Ag2HgGeSeS3 (No. 8) by r2SCAN → enthalpy of formation -0.3 eV/atom
TaW2N3 (R32) by r2SCAN → enthalpy of formation -0.6 eV/atom
YPt4Sn12 (No. 204) by r2SCAN → enthalpy of formation -0.4 eV/atom
RbCdTiCl6 (No. 9) by r2SCAN+U+rVV10 → enthalpy of formation -1.8 eV/atom
Ba2Ag4In3Ga (No. 115) by PBEsol → enthalpy of formation -0.3 eV/atom
ScFe4B4 (No. 86) by r2SCAN → enthalpy of formation -0.3 eV/atom
TiSbO2 (No. 15) by r2SCAN+U+rVV10 → enthalpy of formation -2.4 eV/atom
Al2SnO(BO3)2 (No. 155) by r2SCAN → enthalpy of formation -2.6 eV/atom
Cs3Y2BiSe6 (C2/m) by r2SCAN+rVV10 → enthalpy of formation -1.7 eV/atom
Na3PaGe2Te6 (No. 12) by r2SCAN+rVV10 → enthalpy of formation -0.8 eV/atom
Ta2Co3Si (No. 194) by r2SCAN → enthalpy of formation -0.4 eV/atom
Y6Rh2Al5GaGe4 (Amm2) by HSE06 → enthalpy of formation -1.0 eV/atom
AgMgHg2F8 (No. 2) by r2SCAN → enthalpy of formation -2.0 eV/atom
CoPt (P4/nmm) by PBEsol → enthalpy of formation 0.0 eV/atom [observed: CoPt (P4/mmm): formation enthalpy = -25 kJ/mol (thermochemical compilation)]
Mg2Hg2S3Te (No. 65) by r2SCAN → enthalpy of formation -0.7 eV/atom
AgCuFeO2ClF (No. 129) by r2SCAN+U → enthalpy of formation -1.2 eV/atom
MgZrSb (No. 139) by r2SCAN → enthalpy of formation -0.6 eV/atom
CuAgHgSiS4 (No. 82) by HSE06 → enthalpy of formation -0.5 eV/atom
MnCo3Ge2 (No. 164) by r2SCAN → enthalpy of formation -0.2 eV/atom
AgSn3Te4 (No. 13) by r2SCAN+rVV10 → enthalpy of formation -0.2 eV/atom
Sr2YCu2O6 (No. 139) by r2SCAN → enthalpy of formation -2.3 eV/atom
Sr2Ge3Al5 (No. 115) by GAM (remark: doubtful: it relaxed to a cell whose proportions differ from the given one's by over 8%) → enthalpy of formation 0.2 eV/atom
TiVGe (No. 129) by TPSS (remark: doubtful: it includes the strain energy of another functional's geometry) → enthalpy of formation -0.6 eV/atom
MgYPt2 (No. 225) by HSE06 (remark: doubtful: it includes the strain energy of another functional's geometry) → enthalpy of formation -1.1 eV/atom